Computed values

V$_2$Mg$_2$BaO$_8$ [I4$_1$/acd] by r²SCAN+U => bulk modulus B$_0$ 93 GPa
MoCaSiO$_5$ [C2/c] by r²SCAN+U => CBM effective mass 2.00 mₑ
HfCuTlTe$_3$ [Pnma] by phonons at Γ and the response to a field (r²SCAN+rVV10) => static dielectric constant ε$_s$ (AMSET input) 34.5, effective polar phonon energy 13 meV
VSnMgF$_6$ [P$\bar{3}$1c] by r²SCAN + spin-orbit coupling => μ$_{orb}$ of V (spins ∥ c) -0.028 μ_B, V orbital moment for magnetization along [1 $\bar{1}$ 0] -0.027 μ_B
Be$_3$CdSe$_4$ [P2$_1$], (201) face by r²SCAN+rVV10 => surface energy σ 0.58 J m-2
wurtzite InAs [P6$_3$mc] by GFN1-xTB (tight binding) => arithmetic mean of the Voigt and Reuss shear moduli 14.67 GPa, Hill-averaged Young's modulus 40.30 GPa, single-crystal elastic constant C11 73.52 GPa, single-crystal elastic constant C12 44.45 GPa, single-crystal elastic constant C13 37.86 GPa, single-crystal elastic constant C33 90.90 GPa; vs observed: InAs (F-43m): shear modulus = 28 GPa, Young's modulus = 74 GPa
ZnCu$_2$GeTe$_2$S$_2$ [Fmm2] by r²SCAN => bulk modulus B$_0$ 65 GPa
MgZrBi [P4/nmm] by r²SCAN => avg. Im ε$_{inter}$ for λ from 800 to 2500 nm 4.1
Ni$_2$YB$_2$ [C2/c] by r²SCAN => bulk modulus B$_0$ 173 GPa
PdZr on amorphous HfO2 by r²SCAN (remark: a learned potential made the glass) => work function of the metal surface exposed by separating the interface 3.463 eV, W$_{sep}$ (unrelaxed) 3.331 J m-2
PuLi$_2$NaBr$_8$ [P$\bar{1}$] by r²SCAN+rVV10 => magnitude of the Pu spin magnetic moment with spin-orbit coupling 3.33 μ_B
orthorhombic FeYO$_3$ [Pnma] by optB86b-vdW (remark: in its own antiferromagnetic order) => net spin moment 0.00 Bohr magnetons per atom
Ga$_2$Rh$_2$SrB [P4/mmm] by r²SCAN => plasma energy 3.40 eV, rms Fermi velocity ⟨v_F²⟩^(1/2) 3.77 ×10⁵ m/s, figure of merit ρ$_{0λ}$ 19.5 ×10⁻¹⁶ Ω m², min. plasma freq. 3.15 eV, largest principal value of ω$_p$ 3.52 eV, resistivity scaling figure of merit ρλ for the best axis 16.8 ×10⁻¹⁶ Ω m²
cubic CsF(100)/orthorhombic LaOS(201) stack by r²SCAN+rVV10 with HSE06 band edges => valence band offset E$_v$(CsF) − E$_v$(LaOS) -3.30 eV, conduction band offset E$_c$(CsF) − E$_c$(LaOS) 1.54 eV
CrB-type NbB [Cmcm], under biaxial strain of -1.6% in the (001) plane by r²SCAN => volume 11.1 A^3/atom; vs observed: unstrained NbB (Cmcm): volume = 11.39 Å³/atom (diffraction)
grattarolaite (Fe$_3$O$_7$P), temperature: 300 by Boltzmann equation in PBEsol => mean relative phonon linewidth at room temperature (BTE, PBEsol) 3.49 %, interband tunnelling share of κ$_{lat}$ at room temperature (Boltzmann equation, PBEsol functional) 11.36 %
SnInErCl$_6$ [P312] by r²SCAN+rVV10 shifted to the HSE06 gap (remark: 4f levels left out) => threshold energy for direct absorption of 1 per micrometer 4.10 eV, calculated onset energy in excess of the band gap E$_g$ 0.04 eV, threshold energy for direct absorption of 10 per micrometer 4.52 eV, α$_{direct}$ at λ = 589 nm 0.00 per μm, theoretical maximum power conversion efficiency of a 0.5 μm thick solar cell from direct absorption 0.0 %
CoLaTeO$_6$ [P312] by r²SCAN+U => E$_{hull}$ 0.0 meV/atom, crystal density 6.01 g/cc, formation energy with SOC -2.058 eV atom⁻¹
Ta3Ni2Si [Fd-3m] by r²SCAN => tantalum 5d density of states at the Fermi energy per eV per tantalum atom 0.84, nickel 3d density of states at the Fermi energy per eV per nickel atom 0.57, silicon 3p density of states at the Fermi energy per eV per silicon atom 0.12
BeGeAsP [I212121] by r²SCAN (remark: signs depend on the cell's orientation) => r63 Pockels coefficient 1.27 pm/V, r41 Pockels coefficient 1.19 pm/V, r52 Pockels coefficient 1.11 pm/V
Sr2BiZrO6 [P21/c] by r²SCAN => imaginary part of the interband dielectric function at 0.5 eV 0.04, imaginary part of the interband dielectric function at 0.75 eV 0.00, imaginary part of the interband dielectric function at 1 eV 0.00, imaginary part of the interband dielectric function at 1.25 eV 0.00, imaginary part of the interband dielectric function at 1.5 eV 0.00, imaginary part of the interband dielectric function at 2 eV 0.14
tetrataenite (NiFe), +2.4% [001] uniaxial strain by PBEsol+SOC => net spin moment 1.57 Bohr magnetons per atom; vs observed: unstrained NiFe (alloy, Fm-3m): saturation moment per atom = 1.64 μB (magnetic induction)
In$_3$Ni$_2$La$_3$ [C2/m], (001) face, outermost layer a half layer of In, subsurface La by r²SCAN => perpendicular relaxation of the outermost indium atoms away from the slab's central plane -0.28 Å
InCoLa$_2$ [P4/mmm] by r²SCAN => EFG tensor eigenvalue V$_{zz}$ for La 1.81 ×10²¹ V/m², La quadrupolar asymmetry parameter η$_Q$ 0.00, abs(C$_Q$) for La 9.01 MHz, highest La NQR frequency 1.93 MHz, EFG tensor eigenvalue V$_{zz}$ for Co 1.11 ×10²¹ V/m², Co quadrupolar asymmetry parameter η$_Q$ 0.00
HgAgNaGeSSe$_3$ [P1] by mBJ => calculated band gap E$_g$ 1.30 eV
clinopyroxene MgGeO$_3$ [C2/c], temperature: 300, mass of: Mg, mass: 112.4 by Boltzmann equation in r²SCAN, with Mg's mass set to 112.4 => Tr(κ$_{ph}$)/3 at room temperature from the phonon Boltzmann equation at the r2SCAN level, with one atomic species assigned a different mass 9.21 W/(m K), phonon thermal conductivity κ$_{ph}$ in the highest-κ direction at room temperature, from the Boltzmann equation with r2SCAN and a modified mass for one element 11.43 W/(m K), minimum over directions of the lattice thermal conductivity κ$_l$ at room temperature from r2SCAN Boltzmann transport with mass substitution on one element 7.42 W/(m K), κ$_L$,max/κ$_L$,min at room temperature (r²SCAN, BTE, mass of one element modified) 1.54, κ$_{lat}$ (avg., isotopically pure, 300 K, r2SCAN-BTE, mass of one element modified) 9.44 W/(m K), average phonon linewidth-to-frequency ratio at room temperature from the r2SCAN Boltzmann transport equation with the mass of one element modified 1.40 %
C$_{21}$H$_{16}$N$_2$ [P$\bar{1}$] by r²SCAN+rVV10 => CBM effective mass 2.50 mₑ
hexagonal GaN(10$\bar{1}$0) with a tetragonal SrO$_2$(001) overlayer by r²SCAN+rVV10 => W$_{sep}$ 0.73 J m-2, smallest cross-interface atomic separation 2.16 Å, dipole potential step across the interface -1.26 eV
AlPO$_4$ [P4$_2$/mnm] by r²SCAN => calculated band gap E$_g$ 6.07 eV; vs observed: AlPO4 (phase not stated): optical gap = 8.1 eV
SnTeSe$_4$ [P2/m], absolute temperature 300 K by r²SCAN+rVV10 => κ$_L$,a 4.7 W/(m K), LTC along the b-axis 5.5 W/(m K), κ$_L$ along c 1.5 W/(m K)
KPdNpTe3 [P21/m] by r²SCAN+rVV10 => electronic density of states at the Fermi level N(E$_F$) 0.34 per eV per atom
Pt3Mg on amorphous Al2O3 by r²SCAN with HSE06 band edges (remark: a learned potential made the glass; doubtful) => Schottky barrier Φ$_p$ 3.911 eV